{"compound": "Cl6 Cu1 Re1", "space_group": "#12", "method": "r2SCAN+rVV10", "resistivity–mean free path product along the worst axis [×10⁻¹⁶ Ω m²]": 341, "current spin polarization [%]": 100}
{"compound": "Hf1 O3 Zn1", "space_group": "#148", "method": "MACE-MPA-0 (machine-learned potential)", "elastic stiffness c44 [GPa]": 16.33, "isotropic Poisson ratio (VRH)": 0.423, "longitudinal acoustic velocity (polycrystalline average) [km s⁻¹]": 4.777, "transverse wave speed c_T in a polycrystalline solid [km s⁻¹]": 1.743, "θ_D from elastic constants [K]": 258.2}
{"compound": "S₀.₆₀₈Se₀.₁₈₂Ge₀.₁₄As₀.₀₇ glass", "method": "HSE", "remark": "a learned potential made the glass", "calculated band gap excluding tail states [eV]": 2.931}
{"compound": "Pd1 Te5 Y6", "space_group": "#12", "method": "r2SCAN+rVV10", "real permittivity ε′ at 633 nm": 2.3, "dielectric loss factor ε″ at 633 nm wavelength": 5.7}
{"compound": "Bi1 K2 La1 S4", "space_group": "#10", "method": "HSE", "calculated electronic band gap [eV]": 2.77}
{"compound": "LiBi2InO6", "space_group": "R3", "method": "HSE", "calculated electronic band gap [eV]": 1.92}
{"compound": "Fe3 Mn1 O5", "space_group": "#63", "method": "r2SCAN+U", "vibrational free energy at 50 K [meV/atom]": 59, "vibrational free energy at 100 K [meV/atom]": 58, "vibrational free energy at 200 K [meV/atom]": 50, "vibrational free energy at 298 K [meV/atom]": 33, "vibrational free energy at 600 K [meV/atom]": -55, "vibrational free energy at 1000 K [meV/atom]": -229}
{"compound": "Ge2 Na4 Se5", "space_group": "#2", "system": "(001) face, outermost layer half a plane of Na, subsurface Se", "method": "r2SCAN+rVV10", "specific surface energy [J/m^2]": 0.39}
{"compound": "Ba₂PbO₄(112) [I4/mmm] on top of ZrO₂(111) [Fm3̄m], fit 2", "method": "r2SCAN+rVV10", "work of separation [J/m^2]": 1.53, "d_min (film–substrate) [Å]": 2.03, "interface dipole [eV]": -1.33}
{"compound": "As1 Gd1 Pt1", "space_group": "#194", "method": "r²SCAN", "4s orbital population per As atom (occupied states)": 1.5, "As 4s-band center vs. E_F (occupied states) [eV]": -11.90, "4p orbital population per As atom (occupied states)": 3.8, "As 4p-band center vs. E_F (occupied states) [eV]": -3.84}
{"compound": "farringtonite Mg₃(PO₄)₂", "method": "HSE", "calculated electronic band gap [eV]": 7.13}
{"compound": "cubic perovskite PbZrO₃", "method": "GGA-PBEsol", "volume per atom [A^3/atom]": 14.1, "measured": "PbZrO3 (Pbam): volume 14.25 Å³/atom (300 K, diffraction)"}
{"compound": "La2 Lu1 O9 Y3", "space_group": "#156", "method": "GGA-PBEsol", "electron effective mass m* [m0]": 1.02}
{"compound": "Ca1 Mg5 Sr2", "space_group": "#139", "method": "r²SCAN", "reflectance at 450 nm [%]": 66, "reflectance at 550 nm [%]": 67, "reflectance at 633 nm [%]": 66, "reflectance at 650 nm [%]": 67}
{"compound": "AgInS₂(110) [I4̄2d]/CuGaSe₂(110) [I4̄2d]", "method": "r2SCAN+rVV10 with dielectric-dependent hybrid r2SCAN band edges", "remark": "not checked against measurements", "ΔE_v (AgInS₂ relative to CuGaSe₂) [eV]": -0.85, "ΔE_c (AgInS₂ relative to CuGaSe₂) [eV]": -0.41}
{"compound": "YScO₃(100) [Pnma] on top of Ga₂Te₅(101) [I4/m]", "method": "r2SCAN+rVV10", "work of separation [J/m^2]": 0.87, "d_min (film–substrate) [Å]": 1.86, "interface dipole [eV]": -0.89}
{"compound": "Hg3 Mg1 Se1 Te3", "space_group": "#160", "system": "biaxial ε_∥ = -0.8%, (0001) plane", "method": "HSE", "calculated lowest direct band-gap energy E_dir [eV]": 0.190, "strain energy per atom [meV/atom]": 1.031, "mean in-plane stress σ_∥ (positive = tensile) [GPa]": -0.619}
{"compound": "B1 S1", "space_group": "#164", "method": "r2SCAN+rVV10", "V_zz(B) [×10²¹ V/m²]": -1.93, "electric field gradient asymmetry η at the boron nucleus": 0.00, "abs(C_Q) for B [MHz]": 1.90, "highest-frequency B NQR line [MHz]": 0.949, "V_zz(S) [×10²¹ V/m²]": -11.6, "electric field gradient asymmetry η at the sulfur nucleus": 0.00}
{"compound": "As1 Ca1 F7", "space_group": "#2", "method": "r²SCAN", "E_above_hull [meV/atom]": 4, "cohesion energy [eV/atom]": 4.20, "ρ_calc [g/cc]": 3.65}
{"compound": "Ag4 Mg1 Zn2", "space_group": "#139", "method": "r²SCAN", "Ag 4d PDOS at E_F (states/eV/Ag atom)": 0.038, "Zn 3d PDOS at E_F (states/eV/Zn atom)": 0.006}
{"compound": "Pnma Sb2S3(100) on P63/mmc GaSe(0001)", "method": "r2SCAN+rVV10 with HSE06 band edges", "ΔE_v (Sb₂S₃ relative to GaSe) [eV]": -0.33, "ΔE_c (Sb₂S₃ relative to GaSe) [eV]": -0.34}
{"compound": "Fe1 Ni1 Si1", "space_group": "#216", "method": "r²SCAN", "volume per atom [A^3/atom]": 13.4}
{"compound": "Sr2Mn2O4Se", "space_group": "Pnma", "method": "r²SCAN", "RMS atomic displacement (Sr, a axis, 298 K) [Å]": 0.099, "rms displacement of Sr along the b axis at 298 K [Å]": 0.092, "rms thermal displacement of Sr atoms parallel to c at 298 K [Å]": 0.095, "RMS atomic displacement (Mn, a axis, 298 K) [Å]": 0.084, "rms displacement of Mn along the b axis at 298 K [Å]": 0.075, "rms thermal displacement of Mn atoms parallel to c at 298 K [Å]": 0.094}
{"compound": "MoSiGe", "space_group": "P3212", "system": "+0.75% biaxial strain in the (11-20) plane", "method": "PET-MAD-S 1.6 (machine-learned potential)", "volume per atom [A^3/atom]": 14.3}
{"compound": "Cr1 Ir1 O6 Sb1", "space_group": "#102", "method": "r2SCAN+U", "abs(C_Q) for Sb [MHz]": 98.1, "highest-frequency Sb NQR line [MHz]": 29.2}
{"compound": "C", "space_group": "#227", "system": "germanium substitutional paired with a germanium substitutional", "method": "r²SCAN", "lowest energy found relative to the nearest-neighbour configuration for defects 2.52 Å apart in charge state 0 [eV]": -2.79, "lowest energy found relative to the nearest-neighbour configuration for defects 2.95 Å apart in charge state 0 [eV]": -3.02, "lowest energy found relative to the nearest-neighbour configuration for defects 3.56 Å apart in charge state 0 [eV]": -2.73}
{"compound": "Co4 Fe1 Pt1", "space_group": "#38", "method": "PET-OMat-S (machine-learned potential)", "volume per atom [A^3/atom]": 11.9}
{"compound": "epsilon-TiO", "system": "biaxial ε_∥ = -0.8%, (101̄0) plane", "method": "GFN1-xTB (tight binding)", "DOS near E_F (about ±0.2 eV) [states/eV per atom]": 0.846, "strain energy per atom [meV/atom]": 0.951, "mean in-plane stress σ_∥ (positive = tensile) [GPa]": -2.339}
{"compound": "Mn3S4", "space_group": "Fd-3m", "method": "r²SCAN", "μ_0M_s [T]": 0.70, "spin polarization at the Fermi level [%]": 100}
{"compound": "Ag1 Pd1 Zn6", "space_group": "#187", "method": "r²SCAN", "heat of formation [eV/atom]": -0.19}
{"compound": "O9 P3 W1", "space_group": "#9", "method": "r2SCAN+U", "electron effective mass at 7° from the normal to the bc plane [m0]": 0.51, "conduction-band effective mass along b [m0]": 0.52, "electron effective mass in a direction tilted 7 degrees from the c axis [m0]": 0.53}
{"compound": "Mg2Y2MnS6", "space_group": "C2/m", "method": "HSE", "highest spin moment of any atom [Bohr magnetons]": 4.513}